DFT-r2SCAN gives AgIrF<sub>5</sub> (C2/c) a volume of 15.0 Å³/atom. r2SCAN+U gives Sr<sub>4</sub>FeNbO<sub>8</sub> (Cmmm) a volume of 14.1 Å³/atom. DFT-r2SCAN predicts that Y3Ga5HfO14 (P321) has a volume of 12.3 Å³/atom. DFT-r2SCAN gives La<sub>2</sub>Co<sub>3</sub>RuGe<sub>4</sub> (P-4m2) a volume of 17.7 Å³/atom. DFT-r2SCAN predicts that HfMoN (P4/nmm) has a volume of 13.1 Å³/atom. AM05 gives Ca<sub>2</sub>PdPtH<sub>8</sub> (C2/m) a volume of 10.5 Å³/atom. PET-OMat-S (machine-learned potential) predicts that Mg2CdZn2Se5 (Imm2) has a volume of 26.1 Å³/atom. MS2 predicts that Cu2MnIn (Fm-3m) has a volume of 14.4 Å³/atom. As measured, it has a volume of 14.80 Å³/atom (diffraction). rev-vdW-DF2 predicts that ScHSSe (Cmc2<sub>1</sub>) (+1% (010) biaxial strain) has a volume of 21.7 Å³/atom. r2SCAN+rVV10 gives a statistically disordered mixed crystal of Cd<sub>x</sub>Mg<sub>1−x</sub>Se (x = 0.25) (P6<sub>3</sub>mc) a volume of 26.6 Å³/atom. DFT-PBEsol gives Ba2TiSi2O8 (P4bm) a volume of 14.5 Å³/atom. Measurements on it find a volume of 14.54 Å³/atom (diffraction). DFT-r2SCAN gives Ti<sub>4</sub>NbW<sub>3</sub>Cu<sub>4</sub> (P-1) (P = 5 GPa) a volume of 14.4 Å³/atom.